Calculated properties

a dielectric-dependent hybrid+SOC run on junction between β-Ga0.5Al1.5O3 and β-Al1.5In0.25Ga0.25O3 (substrate: β-Al1.5In0.25Ga0.25O3(001)) (remark: this method failed a lab check: barrier for holes) finished: hole barrier from the first layer into the second = -0.041 eV
SevenNet-l3i5 (machine-learned potential) run on yttrium sesquiselenide (Y2Se3) in R-3 finished: energy of formation = -1.9 eV/atom
HSE06 run on Ga3PAsSb in Pm, cadmium dopant on a gallium site (site 6 of 6), 1 in 12 (remark: doubtful: it includes the strain energy of another functional's geometry) finished: substitution energy = 1.1 eV
r²SCAN with HSE06 band edges run on strontium metaniobate (SrNb2O6) in P2_1/c, niobium antisite on the strontium site (remark: further charges may be stable) finished: zero phonon line (hole capture at charge +2) = 3.30 eV, relaxation energy (hole capture at charge +2) = 0.96 eV, mean phonon energy (hole capture at charge +2) = 67 meV, lower bound on the Huang Rhys factor (hole capture at charge +2) = 14.4, emission peak if radiative (hole capture at charge +2) = 2.34 eV
r²SCAN+U run on NiInGaO4 in Imma finished: bulk modulus = 189 GPa
r²SCAN run on Zr4Hf3P8 in C2/m finished: states at Fermi level with spin-orbit coupling = 0.36 per eV per atom, cohesive energy with spin-orbit coupling = 5.87 eV/atom
HSE06 run on Sc2Pt2O7 in Fd-3m, Sc(2p3/2) photoemission peak finished: binding energy from the valence band top = 398.93 eV
r²SCAN with HSE06 band edges run on lithium hexatitanate (Li2Ti6O13) in C2/m, fluorine dopant on an oxygen site, site 4i at 0.16 0 0.9 (remark: further charges may be stable) finished: zero phonon line (hole capture at charge 0) = 3.87 eV, relaxation energy (hole capture at charge 0) = 0.78 eV, mean phonon energy (hole capture at charge 0) = 88 meV, lower bound on the Huang Rhys factor (hole capture at charge 0) = 8.9, classical barrier to nonradiative capture (hole capture at charge 0) = 3.08 eV, emission peak if radiative (hole capture at charge 0) = 3.09 eV
r²SCAN run on Co6Mo6C in Fd-3m finished: states at the Fermi level per eV per atom of its element (Mo 4d) = 0.59, states at the Fermi level per eV per atom of its element (Co 3d) = 0.82, states at the Fermi level per eV per atom of its element (C 2p) = 0.071
r²SCAN run on VAgS2 in P6_3/mmc finished: volume = 17 Å³/atom
r²SCAN+rVV10 run on ScAgTe3 in P2_1/m finished: reflectance (450 nm) = 44 %, reflectance (550 nm) = 42 %, reflectance (633 nm) = 39 %, reflectance (650 nm) = 38 %
r²SCAN run on CuCrO2 in R-3m finished: spin moment of Cr = 2.40 μB; vs experimental value: ordered moment = 2.8 μB (single crystal, for Cr, 5 K, neutron diffraction)